Formula & Space group & Theory & Result & lab value \\
\hline
KCN (potassium cyanide) & C2/m & DFT (r2SCAN) & density 1.67 g/cm³; energy above competing phases 175 meV/atom; cohesive energy 4.74 eV/atom & KCN (cubic, Fm-3m): density 1.52 g/cm³ \\
EuGePt & P2_13 & hybrid DFT (HSE06) & calculated band gap 0.00 eV & band gap 0 eV (metallic, no gap) \\